Calculated properties

crystal  space group  system  method  result  observed
CsCoH₈  I4̄m2, tetragonal  -  r2SCAN  computed least direct gap 3.95 eV  -
ScMgGe  P6₃/mmc, hexagonal  -  PBEsol  lowest optical phonon at the zone centre (negative if imaginary) 101.3 cm⁻¹  -
NaZnBi  P4/nmm  -  PBE  density 6.13 g/cm³; energy above competing phases 8 meV/atom; cohesive energy 1.78 eV/atom; states at Fermi level 0.18 per eV per atom  -
LiZr₂N₂Br₂  R3̄m, rhombohedral  -  r2SCAN  least plasma energy over polarisations 0.54 eV; share of sunlight that a flat surface absorbs 68 %; plasmonic quality −ε1/ε2 at 633 nm 0.00; reflectance at 633 nm 11 %; transmittance of daylight through a film 10 nm thick 83 %  -
HfTaSe4  P2/m  -  r2SCAN  spin polarisation of the current, negative for the minority spin 0.0 %; lowest plasma frequency of any direction 1.11 eV; highest plasma frequency of any direction 4.46 eV; resistivity times mean free path 23.3 10⁻¹⁶ Ω m²; resistivity times mean free path, along the best axis 14.7 10⁻¹⁶ Ω m²; resistivity times mean free path, along the worst axis 222.3 10⁻¹⁶ Ω m²  -
MoRu₂Al  P4/mmm, tetragonal  with the lattice vectors of TiRu₂Al  PBEsol  computed band gap 0.00 eV  -
Na₃Be₄As₄  P6̄m2, hexagonal  wavelength: 1550, thickness: 10  PBE  least plasma energy over polarisations 2.63 eV; width of the clear window above the lowest plasmon 0.98 eV; reflectance at 1550 nm 89 %; plasmonic quality −ε1/ε2 at 1550 nm 5.43; lightness L* 59; redness a* -7  -
Cs2HgZnF6  P-6m2  -  r²SCAN+rVV10  density 6.08 g/cm³; energy above competing phases 22 meV/atom; cohesive energy 3.46 eV/atom  -
Pt₂Al₃  P3̄m1, trigonal  spin-unpolarized  r2SCAN  density 9.83 g/cm³; cohesive energy 5.51 eV/atom; states at Fermi level 0.167 per eV per atom  Pt2Al3 (phase not stated): density = 9.862 g/cm³ (phase stable below 1794 K, X-ray)
HfSiC2  P-4m2  +1.5% biaxial strain in the (001) plane  r2SCAN  lattice constant a 3.349 Å; lattice constant c 4.729 Å; density 7.220 g/cm³; mean distance to the nearest neighbour 2.009 Å; shortest distance from Si to its first shell of neighbours 1.964 Å; longest distance from Si to its first shell of neighbours 1.964 Å  -
NaAuTe₂  P2₁/c, monoclinic  -  r²SCAN+rVV10  volume 29.9 Å³ per atom  -
CaSnSiS₄  Pnma, orthorhombic  gap: HSE06, wavelength: 589, thickness: 500  r²SCAN with independent particles and HSE06's gap, at long wavelengths  long-wave refractive index by independent particles 2.36; long-wave birefringence by independent particles 0.039  -
Cu₂TlS₂  I4/mmm, tetragonal  -  PBEsol  bulk modulus 51 GPa  -
SrCu2O3  Cmmm  -  r2SCAN  shear modulus 52 GPa; Young's modulus 135 GPa  -
SrS2  I4/mcm  -  r2SCAN  density-of-states mass of the electrons 2.08 mₑ; electron mass in the lightest direction 0.43 mₑ; electron mass in the heaviest direction 1.72 mₑ; electrons' distance to the next band at their edge 0.76 eV; density-of-states mass of the holes 0.71 mₑ; hole mass in the lightest direction 0.40 mₑ  -
claudetite II (As₂O₃)  P2₁/c, monoclinic  -  r²SCAN+rVV10  hole self-trapping energy 0.42 eV; depth of the self-trapped hole's level 1.42 eV  -
CsHg₂AlF₆  Pmmm, orthorhombic  -  r2SCAN  formation energy -2.70 eV per atom  -
ZnTe  -  under an applied pressure of 1.5 GPa  LAK  mean electron effective mass 0.12 electron masses  ZnTe (F-43m) at ambient pressure: electron mass = 0.13 m_e
Zn₂InSi₂As₅  C222₁, orthorhombic  -  r²SCAN+rVV10  density 4.99 g/cm³; energy above competing phases 20 meV/atom; cohesive energy 3.36 eV/atom  -
Al-doped Si(001) with +3.35% applied strain in Sb ambient (Δμ_Sb = −0.39 eV)  -  -  r2SCAN  surface energy 0.669 J/m²; clearing potential -1.14 eV; distance to a phase boundary 0.69 eV; segregation energy -0.506 eV  -
CuZnS₂  P4̄m2, tetragonal  -  LDA  repulsion by spin fluctuations μₛ 0.13  -
alpha-GaGeTe  -  -  PBE+D3(BJ)  volume 27.6 Å³ per atom  -
BaMg₃Ge₂  P4/nmm, tetragonal  -  r2SCAN  net magnetic moment 0.00 μB per atom  -
2H-ZnS  -  under an applied pressure of 7.5 GPa  PET-OMAD-S (machine-learned potential)  volume 17.7 Å³ per atom  ZnS (P63mc) at ambient pressure: volume = 19.81 Å³/atom (diffraction)